First-principles data

compound	symmetry	case	method	remark	result	expt.
monoclinic Ba<sub>2</sub>NbN<sub>3</sub>	C2/c	conduction electrons	r²SCAN+SOC	-	maximum PF/τ at room temperature 5.6 ×10¹⁰ W/(m K² s); maximum PF/τ at 600 K 12 ×10¹⁰ W/(m K² s); maximum PF/τ at 900 K 22 ×10¹⁰ W/(m K² s)	-
double perovskite tricalcium tungstate	-	-	HSE06 hybrid DFT	-	calculated E<sub>g</sub>^dir 4.90 eV; calculated band-gap energy (incl. SOC) 4.64 eV	band gap 3.6 eV (powder, diffuse reflectance)
tetragonal CuMg<sub>2</sub>InSe<sub>4</sub>	I-42m	-	HSE06 hybrid DFT	-	calculated E<sub>g</sub>^dir 1.86 eV	-
Sn2TeSe3	Pmn21	-	r²SCAN+rVV10	-	spectral reflectance R(λ) at 450 nm 32 %; spectral reflectance R(λ) at 550 nm 37 %; spectral reflectance R(λ) at 633 nm 39 %; spectral reflectance R(λ) at 650 nm 39 %	-
ZnGa2Se4	P-42m	Si on Ga's site, in the growth that favours it most	r²SCAN with HSE06 band edges	-	E<sub>f</sub>(q = +1, E<sub>F</sub> = E<sub>VBM</sub>) -0.79 eV; E<sub>f</sub>(q = 0, E<sub>F</sub> = E<sub>VBM</sub>) 1.36 eV; E<sub>f</sub>(q = -1, E<sub>F</sub> = E<sub>VBM</sub>) 3.81 eV	-
cubic Rb<sub>2</sub>LiRuF<sub>6</sub>	Fm-3m	-	r2SCAN meta-GGA	-	main component V<sub>zz</sub> of the EFG tensor at Rb 0.99 ×10²¹ V/m²; EFG asymmetry (Rb) 0.00; magnitude of the Rb quadrupole coupling constant 3.20 MHz; maximum rubidium nuclear quadrupole resonance (NQR) frequency 1.60 MHz; main component V<sub>zz</sub> of the EFG tensor at Li -0.053 ×10²¹ V/m²; EFG asymmetry (Li) 0.00	-
trigonal SrMg<sub>2</sub>FeH<sub>8</sub>	P-3m1	-	r2SCAN meta-GGA	-	E_above_hull 0.0 meV per atom; atomization energy per atom 2.82 eV per atom; volumetric mass density 2.94 g cm⁻³	-
C14H10MnN6Ni	C2/m	-	r²SCAN+rVV10	-	electron occupation of the 2p subshell per nitrogen atom 3.5; normalized first moment of the occupied N 2p projected density of states about the VBM -4.80 eV; electron occupation of the 1s subshell per hydrogen atom 0.6; normalized first moment of the occupied H 1s projected density of states about the VBM -6.82 eV	-
rhombohedral CdGaAsS	R3m	at 600 K	r2SCAN meta-GGA	-	κ<sub>lat</sub> 5.9 W m⁻¹ K⁻¹; lattice thermal conductivity κ<sub>l</sub> in the absence of isotopic disorder 6.0 W m⁻¹ K⁻¹; polycrystalline lattice thermal conductivity (100 nm grain size) 3.6 W m⁻¹ K⁻¹; lattice component of thermal diffusivity 3.5 mm²/s; volumetric heat capacity at constant volume 1.70 MJ/(m³ K); heat-capacity-weighted phonon–phonon linewidth in per cent of frequency 2.3	-
H as an interstitial at the interface of NiGe(010) on Ge(001)	-	1.55×10¹⁴ per cm²	r2SCAN meta-GGA	another sort of site lies lower; an idealized interface; this method failed its lab check	segregation energy from bulk Ge -1.34 eV; E(solute at interface) − E(solute in bulk NiGe) -0.48 eV; ΔE for impurity transfer (bulk Ge → bulk NiGe) -0.85 eV	-
cubic Ni<sub>6</sub>GaGe	Fm-3m	-	r2SCAN meta-GGA	-	NN Ni–Ga separation 2.50 Å; NN Ni–Ge separation 2.50 Å; nearest-neighbour spacing d(Ni–Ni) 2.50 Å	-
MgAg4Sb	C2/m	-	r2SCAN meta-GGA	-	unscreened Drude plasma energy 5.19 eV; minimum Drude plasma frequency over polarization directions 4.15 eV; lowest plasmon energy 9.10 eV; plasmonic figure of merit −ε′/ε″ at 633 nm 0.80; solar absorptance at zero transmittance 28 %; T<sub>lum</sub> (film thickness 10 nm) 22 %	-
tetragonal La<sub>2</sub>MgPt<sub>3</sub>Al<sub>4</sub>	P-4m2	-	r2SCAN meta-GGA	-	volume-normalized absorption cross section of a small nanosphere in water (400–700 nm) 25 μm²/μm³; volume-normalized absorption cross section of a small nanosphere in water (700–1350 nm) 5.9 μm²/μm³	-
tetragonal Cu<sub>2</sub>BeGeTe<sub>4</sub>	I-4	hole carriers	r²SCAN+SOC	The undoped crystal's own electrons and holes change the coefficient by 10 μV/K or more up to 10¹⁹ per cm³ at 300 K, up to 10²⁰ at 600 K and up to 10²⁰ at 900 K, and the second set's often at heavier doping and lower temperature too. Those values, of which some even have their sign reversed, hang on the gap, and on giving electrons and holes the same relaxation time. r2SCAN usually makes a gap too narrow. HSE06 gives these bands a gap of 0.52 eV	peak thermoelectric power factor per relaxation time at room temperature for a thermopower magnitude of 100 μV/K or more 4.9 ×10¹⁰ W/(m K² s); peak thermoelectric power factor per relaxation time at 600 K for a thermopower magnitude of 100 μV/K or more 17 ×10¹⁰ W/(m K² s); peak thermoelectric power factor per relaxation time at 900 K for a thermopower magnitude of 100 μV/K or more 38 ×10¹⁰ W/(m K² s)	-
tetragonal Cs<sub>5</sub>AsP<sub>4</sub>Se<sub>12</sub>	P4<sub>2</sub>/m	-	r²SCAN+rVV10	-	electron occupation of the 4p subshell per selenium atom 4.6; normalized first moment of the occupied Se 4p projected density of states about the VBM -2.09 eV	-
tetragonal CrAl<sub>14</sub>	P4<sub>2</sub>/mnm	-	r2SCAN meta-GGA	-	enthalpy of formation 0.04 eV per atom	-